formula & space group & experiment & method & volume [Å3/atom] \\
\hline
AgAuAl$_{2}$S$_{4}$ & P222$_{1}$, orthorhombic & - & PET-OMat-S+D3(BJ) (machine-learned potential) & 20.7 \\
Al2Si & Imma & - & r²SCAN & 17.4 \\
Li$_{4}$Pr$_{3}$Ge$_{4}$ & Immm, orthorhombic & volume = 20.36 Å³/atom (200 K, diffraction) & r²SCAN & 20.7 \\
Ca$_{2}$OTe & P4/nmm, tetragonal & - & r2SCAN+rVV10 & 22.6 \\